Compound & Symmetry & System & Functional & Remark & Result & experiment \\
\hline
yttrium metaborate & No. 14 & - & r²SCAN+rVV10 & - & ρ 3.80 g/cm^3; energy relative to the most stable decomposition products 5 meV per atom; cohesive energy E_c 7.05 eV atom⁻¹ & - \\
SnI₂Br₂(1 1 1) & No. 15 & - & r²SCAN+rVV10 & - & surface formation energy 0.13 J m-2 & - \\
Sr₆Te₃SeS₂(1 0 1̄) & No. 12 & top layer Sr₆Te₃SeS₂, then Sr₆Te₃SeS₂ & r²SCAN+rVV10 & - & azimuthally averaged tensile surface stress 0.8 N/m & - \\
CaPd₆Ga₁₂ & No. 166 & - & r2SCAN meta-GGA & - & Pd 4d orbital occupancy per atom 9.2; Pd 4d-band center vs. E_F (occupied states) -3.87 eV; Ga 4s orbital occupancy per atom 1.1; Ga 4s-band center vs. E_F (occupied states) -6.61 eV; Ga 4p orbital occupancy per atom 2.1; Ga 4p-band center vs. E_F (occupied states) -3.78 eV & - \\
KZrO₃ & No. 12 & - & DFT (PBEsol) & - & static dielectric constant κ 13.2 & - \\
Zr₂Pt₂GaSb & No. 122 & C_Sb defect & r²SCAN with HSE06 band edges & - & (0/1-) level relative to the valence band maximum 0.04 eV; (0/1-) level's depth below the conduction band minimum 1.36 eV & - \\
In8Sn2Bi & C2/m & - & r2SCAN meta-GGA & - & imaginary part of the dielectric constant due to interband transitions at 0.5 eV 180; imaginary part of the dielectric constant due to interband transitions at 0.75 eV 122; imaginary part of the dielectric constant due to interband transitions at 1 eV 90; imaginary part of the dielectric constant due to interband transitions at 1.25 eV 59; imaginary part of the dielectric constant due to interband transitions at 1.5 eV 38; imaginary part of the dielectric constant due to interband transitions at 2 eV 20 & - \\
K2Ag4In3 & C2/m & - & r2SCAN meta-GGA & - & mean atomic volume 29.4 Å³ per atom & - \\
Si₃C & No. 115 & T = 300 K & r2SCAN meta-GGA & metallic, and in good metals electrons carry most of the heat; the lattice part leaves out scattering by electrons, so may be too high & lattice thermal conductivity along the a axis 92 W/(m·K); lattice thermal conductivity along the b axis 92 W/(m·K); κ_L along c 83 W/(m·K) & - \\
PtBiTe & No. 31 & - & MACE-MPA-0 (machine-learned potential) & - & heat of formation -0.37 eV atom⁻¹ & - \\
Li2MoSiN4 & I-4 & - & r2SCAN meta-GGA & - & computed electronic band gap 2.32 eV & - \\
Sr₂Pt₄AgSi₃ & No. 115 & - & r2SCAN meta-GGA & - & electronic density of states at the Fermi level N(E_F) 0.47 per eV per atom & - \\
U2RhC2 & I4/mmm & - & r2SCAN meta-GGA & - & unscreened Drude plasma frequency ħω_p 2.74 eV; minimum principal-axis bare plasma energy ħω_p,min 1.69 eV; ħω of the lowest plasmon 16.56 eV; α_s (opaque sample) 45 %; visible transmittance T_vis at a film thickness of 10 nm 23 %; spectral extent of optical hyperbolicity 0.00 eV & - \\
VMnAl₂ & No. 216 & uniaxial [110] strain of -3% & DFT (PBEsol) & without LO-TO splitting & ω_max(Γ) 432 cm⁻¹ & - \\
MnZnGa4O8 & F-43m & +1% biaxial strain in the (111) plane & DFT (PBEsol) & doubtful & orientationally averaged effective hole mass (harmonic average) 3.612 mₑ & - \\
SrCa₂P₂ & No. 164 & - & DFT (PBEsol) & - & mean atomic volume 27.7 Å³ per atom & - \\
SrPd₂In & No. 194 & - & r2SCAN meta-GGA & - & mean atomic volume 23.7 Å³ per atom & - \\
Ca3Ti2O7 & Pbcn & - & DD-r²SCANH & - & computed electronic band gap 4.84 eV & Ca3Ti2O7 (Cmc21): band gap = 3.94 eV (single crystal, 300 K, optical absorption) \\
Mg₂CoIr₅B₂ & No. 127 & - & r2SCAN meta-GGA & - & vibrational free energy at 50 K 45 meV per atom; vibrational free energy at 100 K 42 meV per atom; vibrational free energy at 200 K 27 meV per atom; vibrational free energy at 298 K 3 meV per atom; vibrational free energy at 600 K -112 meV per atom; vibrational free energy at 1000 K -322 meV per atom & - \\
Rb2Ti2C9S4 & P-3m1 & - & r2SCAN meta-GGA & - & bulk modulus B_0 64 GPa & - \\
TlPrTe₂ & No. 166 & - & r²SCAN+rVV10 & - & 1D u_rms(Tl) at 298 K 0.151 Å; 1D u_rms(Pr) at 298 K 0.102 Å; 1D u_rms(Te) at 298 K 0.104 Å & - \\
Sc₆Mg₂N & No. 225 & - & r2SCAN meta-GGA & - & wavelength of the dip in reflectivity 460 nm; minimum reflectance of the dip 38 % & - \\
scandium tellurite & No. 14 & - & HSE06 hybrid DFT & - & computed minimum vertical gap between the valence and conduction bands 4.74 eV; computed energy gap including spin-orbit interaction 4.65 eV & - \\
Nb3PtN & Cmcm & - & r2SCAN meta-GGA & - & unscreened Drude plasma frequency ħω_p 3.21 eV; minimum principal-axis bare plasma energy ħω_p,min 2.77 eV; ħω of the lowest plasmon 15.42 eV; α_s (opaque sample) 38 %; visible transmittance T_vis at a film thickness of 10 nm 16 %; spectral extent of optical hyperbolicity 0.00 eV & - \\